the study of adsorption in HSE06 (starting from r²SCAN's structures) run on monoclinic MoVZn2RbO8 [P21/c, No. 14], (20-1) facet finished: adsorption energy E_ads of H2O calculated with the HSE06 hybrid functional = -0.70 eV, adsorption energy E_ads of NH3 calculated with the HSE06 hybrid functional = -1.05 eV, HSE06 adsorption energy difference (H2O minus NH3) = 0.35 eV
r²SCAN run on tetragonal CrRu2Ge [P4/mmm, No. 123] finished: free-carrier plasma energy without interband screening = 2.26 eV, lowest of the three principal unscreened plasma energies = 1.78 eV, energy of the lowest-lying plasmon = 19.64 eV, total solar absorptance of an opaque surface = 44 %, daylight transmission at 10 nm thickness = 17 %, bandwidth of hyperbolic dispersion = 0.00 eV
r²SCAN run on MoRuRhSi [I4/mmm] finished: ρ_calc = 10.13 g/cc, mean NN distance = 2.537 Å, lattice constant a = 3.973 Å, c lattice constant = 13.62 Å, Ru–neighbour distance averaged over the 13 closest atoms = 2.702 Å, Rh–neighbour distance averaged over the 13 closest atoms = 2.703 Å
r²SCAN run on orthorhombic Mn4V3Ge [Pmmm, No. 47] finished: interband ε2 at 0.5 eV = 36, interband ε2 at 0.75 eV = 29, interband ε2 at 1 eV = 26, interband ε2 at 1.25 eV = 23, interband ε2 at 1.5 eV = 21, interband ε2 at 2 eV = 23
r²SCAN+rVV10 with HSE06 band edges run on HgCd3Te4 [I-42m], Cd vacancy, site 2b at 0 0 0.5 (remark: further charges may be stable) finished: (2+/0) defect level above the top of the valence band = 0.07 eV, (2+/0) defect level below the bottom of the conduction band = 1.07 eV, (0/2-) defect level above the top of the valence band = 0.38 eV, (0/2-) defect level below the bottom of the conduction band = 0.76 eV
r²SCAN run on V10Ga6N [P-31m] finished: plasma energy ħω_p = 2.20 eV, root-mean-square Fermi velocity = 2.42 ×10⁵ m/s, ρ·λ = 26.2 ×10⁻¹⁶ Ω m², minimum plasma frequency = 1.54 eV, maximum plasma frequency = 3.14 eV, resistivity × MFP along the best axis = 13.7 ×10⁻¹⁶ Ω m²
PBEsol run on tetragonal AuPdSb4 [P4/mmm, No. 123] finished: density of states N(E) averaged over approximately EF ± 0.2 eV = 0.347 states/eV per atom, shear modulus (VRH average) = 15.82 GPa, E_Hill = 44.88 GPa, single-crystal elastic constant C11 = 111.1 GPa, single-crystal elastic constant C12 = 89.68 GPa, single-crystal elastic constant C13 = 73.94 GPa
LAK run on rhombohedral AlInSc3N5 [R3m, No. 160] finished: conduction-band effective mass = 0.52 m₀
PET-MAD-S 1.6 (machine-learned potential) run on orthorhombic VCu3S2Te2 [Cmm2, No. 35] finished: minimum optical phonon frequency ω_min at the Γ point (imaginary modes negative) = 67.48 cm⁻¹, average κL at 300 K = 7.807 W m⁻¹ K⁻¹, lattice thermal conductivity (κxx + κyy + κzz)/3 at 300 K with one isotope per element = 7.997 W m⁻¹ K⁻¹
MACE-MPA-0 (machine-learned potential) run on hexagonal AlMo2TiC2 [P63/mmc, No. 194] finished: minimum optical phonon frequency ω_min at the Γ point (imaginary modes negative) = 62.68 cm⁻¹
the RPA on formation and cohesion (on r²SCAN's orbitals) run on rhombohedral Zr3O [R-3c, No. 167] (remark: from hcp Zr) finished: formation energy from exact exchange plus RPA correlation (EXX+RPA) = -1.49 eV atom⁻¹
r²SCAN run on beta-BaZrP2O8 finished: calculated volume deformation potential of the minimum direct band gap = 0.20 eV, inverse volume compressibility = 64.6 GPa
r²SCAN+rVV10 run on InTe2 [Cmcm] finished: mean imaginary part of the interband dielectric function from 800 to 2500 nm = 15
RPBE run on thenardite-type silver sulfate finished: formation enthalpy = -0.75 eV atom⁻¹ [measured: formation enthalpy -716 kJ/mol (298.15 K, evaluated thermochemical table)]
r²SCAN run on hexagonal Pt5Ca [P6/mmm, No. 191] finished: phonon energy at 50% accumulation of the 77 K electrical resistivity = 9.0 meV
r²SCAN+U run on orthorhombic PdCuF4 [Pnc2, No. 30] finished: largest local spin moment inside an integration sphere = 1.39 μB
PET-OMat-S (machine-learned potential) run on Pb3Ge5 [Amm2] (remark: doubtful: it relaxed to a cell whose proportions differ from the given one's by over 8%) finished: minimum optical phonon frequency ω_min at the Γ point (imaginary modes negative) = 14.62 cm⁻¹
r²SCAN run on tetragonal SnZn3Ag4Sr2 [P-4m2, No. 115] (remark: metallic, and in good metals electrons carry most of the heat) finished: B/G ratio = 3.63, longitudinal wave velocity = 3.44 km/s, shear sound velocity = 1.54 km/s, mean sound speed = 1.74 km/s, ΘD = 184 K, minimum lattice thermal conductivity = 0.46 W m⁻¹ K⁻¹
r²SCAN+U+rVV10 run on CoMnO4 [Pmc21], at 600 K finished: phonon frequency below which 50% of the heat is carried = 158 cm⁻¹, phonon frequency below which 90% of the heat is carried = 313 cm⁻¹
r²SCAN+rVV10 run on C12H22CdN4O14 [P-1] finished: hole effective mass mh* at 13° from [100] = 14 m₀, hole eff. mass (9° from [1−1−1]) = 47 m₀
r²SCAN run on tetragonal GaCdZnNaO4 [I-4, No. 82] finished: mean atomic volume = 13.3 A^3/atom
r²SCAN run on monoclinic Pt6Ca2Ge [C2/m, No. 12] finished: mean atomic volume = 18.0 A^3/atom
r²SCAN+DMFT at 600 K with a fixed double counting and no 4f levels on trivalent Ce, paramagnetic run on monoclinic RuCeGe5 [C2/m, No. 12], double counting: fixed, bands: r2scan, kelvin: 600 finished: charge gap of the paramagnetic DMFT solution = 0.0 eV, correlation-induced mass enhancement calculated with DMFT = 1.06, DMFT Sommerfeld coefficient per mole of formula units = 7.9 mJ/(mol K²), local magnetic moment at long times in dynamical mean-field theory = 0.10 μB, instantaneous local moment from dynamical mean-field theory = 1.435 μB
r²SCAN+D4 run on tetragonal spinel lithium zinc niobate [P4322, No. 95] finished: static dielectric constant κ = 16.0 [measured: static permittivity 15.6 (powder, microwave dielectric measurement)]
r²SCAN run on rhombohedral YSr2SbO6 [R-3, No. 148] finished: static dielectric constant κ = 22.7 [measured: YSr2SbO6 (tetragonal): static permittivity 10.9 (at 1 MHz)]
r²SCAN run on Zr3Ta2C5 [R-3m] finished: average Zr vibrational frequency ωav = 219 cm⁻¹, average Ta vibrational frequency ωav = 139 cm⁻¹, average C vibrational frequency ωav = 561 cm⁻¹
r²SCAN run on tetragonal Ni4BSi [P4/mmm, No. 123] finished: bulk modulus B = 212 GPa
r²SCAN+rVV10 run on Pn-3m SiC2N4(110) on Fm-3m KBr(110), fit 2 finished: smallest cross-interface atomic separation = 2.28 Å
r²SCAN run on tetragonal Cu2CaSi2 [I4/mmm, No. 139], (101) facet, top layer Cu, then Si finished: work function = 4.93 eV
Boltzmann equation in the hybrid HSE06, with O's mass set to 50.9 run on orthorhombic VO (vanadium monoxide) [Pmmn, No. 59], temperature: 300, mass of: O, mass: 50.9 (remark: without scattering by spins) finished: BTE-calculated LTC along the b axis at 300 K using the HSE06 hybrid functional with one element assigned a different mass = 59.35 W m⁻¹ K⁻¹, c-axis κL at 300 K (HSE06, phonon BTE, one element's mass modified) = 54.71 W m⁻¹ K⁻¹
r²SCAN with HSE06 band edges run on Ca3SeS2 [P-3m1], N on S's site finished: PL FWHM (300 K, electron capture, initial charge 0) = 0.51 eV
r²SCAN run on orthorhombic Al2Ta [Pnma, No. 62] finished: interband ε2 at 0.5 eV = 40, interband ε2 at 0.75 eV = 31, interband ε2 at 1 eV = 26, interband ε2 at 1.25 eV = 25, interband ε2 at 1.5 eV = 22, interband ε2 at 2 eV = 24